We ran r2SCAN on Y₃Rh₄In₄ [Immm, no. 71] and found that its unscreened Drude plasma energy is 3.27 eV, its minimum unscreened ħω_p over polarizations is 2.68 eV, its lowest plasmon frequency is 12.46 eV, its −Re(ε)/Im(ε) at a wavelength of 633 nm is 0.21, its solar energy absorption of an opaque layer is 37 % and its visible light transmittance of a 10 nm film is 23 %.

When N on Te's site in RhGeTe [Pbca] is calculated with r2SCAN with HSE06 band edges, the zero-phonon line for electron capture in charge state 0 is 0.38 eV, the reorganisation energy λ for electron capture by a centre of charge 0 is 0.50 eV, the mean phonon energy of the q → q − 1 electron-capture transition with q = 0 is 13 meV, the HR factor S, lower limit (e⁻ capture, charge state 0) is 38.2 and the classical ΔE_b for nonradiative electron capture at charge 0 is 0.01 eV.

When negative charge carriers (e⁻) in Ag₂HgGeTe₂S₂ [C2, no. 5] is calculated with HSE06 + spin-orbit coupling, the Seebeck coefficient α for a doping density of 1e+18/cm³ at 900 K is -377 μV K⁻¹, the Seebeck coefficient α for a doping density of 1e+19/cm³ at 900 K is -216 μV K⁻¹ and the Seebeck coefficient α for a doping density of 1e+20/cm³ at 900 K is -123 μV K⁻¹.

When 2H-stannic sulfide is calculated with PBE (remark: without LO-TO splitting), the highest-frequency Γ mode without LO–TO splitting is 335 1/cm. Experimentally, it has a highest zone-centre phonon of 339 cm⁻¹ (single crystal, room-temperature far-infrared reflectivity).

When the (F_O–Sn_Si) defect complex in alpha-quartz silicon(IV) oxide [P3₂21, no. 154] is calculated with HSE06 (remark: the host may rearrange around F_O–Sn_Si(-1)), the magnetic moment (q = -1) is 0 μ_B.

When Fm-3m PtSn2(111) on Fm-3m HfO2(111) is calculated with r2SCAN+rVV10, the shortest film–substrate distance is 2.18 Å and the interface dipole is 0.20 eV.

We ran r2SCAN on RbPt2Ge2 [Fmmm] and found that its mass per unit volume is 8.32 g/cm3, its E_hull (compound itself excluded from the hull) is 15 meV per atom, its cohesive energy E_c is 4.47 eV atom⁻¹ and its DOS at the Fermi level is 0.23 per eV per atom.

When K2NiH4 [I4/mmm] is calculated with SCAN+rVV10, the theoretical lowest direct band-gap energy E_dir is 1.667 eV.

When Cs₂KBi₂Br₉ [P3̄m1, no. 164] is calculated with r2SCAN+rVV10, the in-plane (ab) electron effective mass is 0.33 m0 and the m_e* along c is 0.82 m0.

When Pt₇Ag₅ [Pmm2, no. 25] is calculated with r2SCAN (remark: metallic, and in good metals electrons carry most of the heat), the K/μ is 3.24, the speed of sound (longitudinal) is 3.98 km/s, the transverse sound velocity is 1.86 km/s, the average sound velocity is 2.09 km/s, the Debye temperature θ_D is 248 K and the minimum lattice thermal conductivity is 0.68 W m⁻¹ K⁻¹.

When CaLaCuSe₂S [Cmcm, no. 63] is calculated with HSE06 + spin-orbit coupling, the Seebeck tensor component S_aa at 900 K without doping is -688 μV K⁻¹ and the intrinsic b-axis thermopower at 900 K is -221 μV K⁻¹.

When orthorhombic potassium tetrathioantimonate is calculated with PBE0, the theoretical smallest direct gap is 4.16 eV.

We ran r2SCAN on K2Ca4USi4O16 [P-1] and found that its C11 is 135 GPa, its C12 is 48.1 GPa, its C13 is 30.5 GPa, its C22 is 147 GPa, its C23 is 51.2 GPa and its C33 is 147 GPa.

We ran r2SCAN + spin-orbit coupling on NbIrGe [Pnma, no. 62] (remark: The undoped crystal's own electrons and holes change the coefficient by 10 μV/K or more up to 10²¹ per cm³ at 300 K, up to 10²¹ at 600 K and up to 10²¹ at 900 K, and the second set's often at heavier doping and lower temperature too. Those values, of which some even have their sign reversed, hang on the overlap, and on giving electrons and holes the same relaxation time) and found that its S_undoped(300 K) with DOS scattering is -9 μV K⁻¹, its S_undoped(600 K) with DOS scattering is -12 μV K⁻¹ and its S_undoped(900 K) with DOS scattering is -9 μV K⁻¹.

We ran r2SCAN on Sr2Au3Al5 [Ibam] and found that its volume per atom is 21.2 Å^3/atom.

When Ti₄Fe₃Pd [P4/mmm, no. 123] is calculated with r2SCAN, the volume-normalised absorption cross-section of a small spherical particle in water over 400–700 nm is 13 μm²/μm³ and the volume-normalised absorption cross-section of a small spherical particle in water over 700–1350 nm is 4.8 μm²/μm³.